* rock-salt AgCl in Fm-3m, no. 225, at 6 gigapascals: r2SCAN harmonic mean of the directional hole effective masses 0.627 m_e
* Hg3BrF5 in Cm, no. 8: HSE06 calculated band gap 1.13 eV
* Sr2FeRuO4 in I4/mmm: HSE06 calculated minimum direct band gap 1.31 eV
* GaBP2 in P-4m2, no. 115: LAK atomic volume 16.1 Å³/atom
* LaSeBr in Pca21, no. 29: Boltzmann equation in r2SCAN+rVV10 κ_l,avg (300 K, phonon BTE, r2SCAN) 1.26 W/(m·K)
* ordered Ga0.75Al1.25O3 in R3, no. 146: r2SCAN ρ 5.00 g/cm^3, energy relative to competing phases 14 meV/atom, cohesion energy 5.86 eV atom⁻¹
* cubic SrF2 in Fm-3m, at 6 GPa: PBEsol (remark: without LO-TO splitting) highest-frequency Γ mode without LO–TO splitting 317 cm⁻¹ [expt.: SrF2 (fluorite, Fm-3m) at ambient pressure: highest zone-centre phonon = 383 cm⁻¹ (300 K)]
* diamond (C), at 4 gigapascals: PET-OMat-S (machine-learned potential) lattice thermal conductivity (κ_xx + κ_yy + κ_zz)/3 at 300 K 2266 W/(m·K), average lattice thermal conductivity of the isotopically pure crystal at 300 K 3182 W/(m·K) [expt.: C (diamond, Fd-3m) at ambient pressure: thermal conductivity = 2100 W/(m K) (typical value)]
* hexagonal Li3P in P63/mmc, no. 194, +2% biaxial strain parallel to (0001), zero out-of-plane strain: PBEsol lowest zone-center optical phonon frequency (negative if imaginary) 127.0 cm⁻¹
* KB5C in P4mm, no. 99: r2SCAN magnetization M 0.00 μ_B/atom
* rock-salt MgS in Fm-3m: r2SCAN+rVV10 hole effective mass in the heaviest direction 1.00 m_e, separation ΔE between the top valence band and the next lower band at the hole band edge 0.00 eV, minimum energy separation to the next conduction band for states near the CBM 1.34 eV, minimum energy spacing between the highest and second-highest valence bands near the band edge 0.00 eV
* La2PI2 in P-3m1, no. 164: vdW-DF3-opt2 layer exfoliation energy 14.5 meV/Å²
* M-YTaO4 in C2/c, no. 15: PBEsol atomic volume 12.1 Å³/atom [expt.: YTaO4 (P2/c): volume = 12.25 Å³/atom (diffraction)]
* GdB2C in I41/amd, no. 141: r2SCAN largest site-resolved magnetic moment 6.90 μB, saturation magnetisation μ_0M_s 0.00 T, absolute value of the spin polarization at E_F 0.0 %, lowest energy among non-FM spin configurations, referenced to FM -30 meV per magnetic atom
* MoO3 in R3c, no. 161: r2SCAN enthalpy of formation -2.06 eV atom⁻¹ [expt.: MoO3 (MoO3 type, Pnma): formation enthalpy = -745.6 kJ/mol (298 K)]
* L11 PtCu in R-3m, no. 166, uniaxially strained by +4.5% along [0001]: EAM (force field) lowest zone-center optical phonon frequency (negative if imaginary) 77.56 cm⁻¹
* Ta2RuAg in I4/mmm, no. 139: PET-OMAD-S (machine-learned potential) enthalpy of formation 0.07 eV atom⁻¹
* RaO in Fm-3m: r2SCAN+rVV10 ρ 8.68 g/cm^3, energy relative to competing phases -577 meV/atom, cohesion energy 4.86 eV atom⁻¹
* BN in F-43m: TPSS harmonic mean of the directional hole effective masses 0.519 m_e
* TiVC2 in R-3m, no. 166: the RPA on formation and cohesion (on PBEsol's orbitals) (remark: from hcp Ti) RPA formation energy -0.72 eV atom⁻¹
* RbMgAlF6 in Imma, no. 74: HSE06 calculated band gap 8.91 eV
* RhPtAl2 in P4/mmm: r2SCAN single-crystal elastic constant C44 102.3 GPa
* Gd3PSe3 in R3c, no. 161: PBE atomic volume 23.7 Å³/atom
* AgSn in P-3m1, no. 164, in the AgAl lattice: r2SCAN lowest zone-center optical phonon frequency (negative if imaginary) 49.14 cm⁻¹
* Pb2TeI2 in R-3m, no. 166, temperature: 300, bands: hse06, carriers: holes, doping: 19: strained cells' levels (r2SCAN, without spin-orbit coupling) deformation potential E_def of the valence band 3.8 eV
* phase A (Mg7Si2O8(OH)6): G0W0 with the Bethe-Salpeter equation (from r2SCAN) lowest direct excitonic transition energy from G₀W₀ and the Bethe–Salpeter equation 7.64 eV, calculated binding energy of the exciton associated with the optical gap 0.85 eV
* MoCoNiCu in I-4m2, no. 119: PET-OMat-S (machine-learned potential) lowest zone-center optical phonon frequency (negative if imaginary) 167.3 cm⁻¹
* TlBaBiSnTe5 in P3m1: r2SCAN+rVV10 ρ 6.85 g/cm^3, energy relative to competing phases 147 meV/atom, cohesion energy 3.13 eV atom⁻¹, total DOS at the Fermi energy 0.46 per eV per atom
* Al3Sb2As in I-4m2, no. 119: PET-MAD-S 1.6 (machine-learned potential) Hill-averaged shear modulus G_H 31.93 GPa, Hill-averaged Young's modulus 80.34 GPa, single-crystal elastic constant C11 102.1 GPa, single-crystal elastic constant C12 22.01 GPa, single-crystal elastic constant C13 41.38 GPa, single-crystal elastic constant C33 84.59 GPa
* Li2CuAl in F-43m, no. 216: anisotropic Eliashberg theory in r2SCAN Tc within anisotropic Migdal-Eliashberg theory at the r2SCAN level 0.2 K
* MgCd3Se4 in I-42m: r2SCAN high-frequency dielectric constant ε_∞ (r2SCAN) 5.75
* ordered PtI0.5Br1.5 in Cc, no. 9: HSE06+D3 calculated band gap 2.14 eV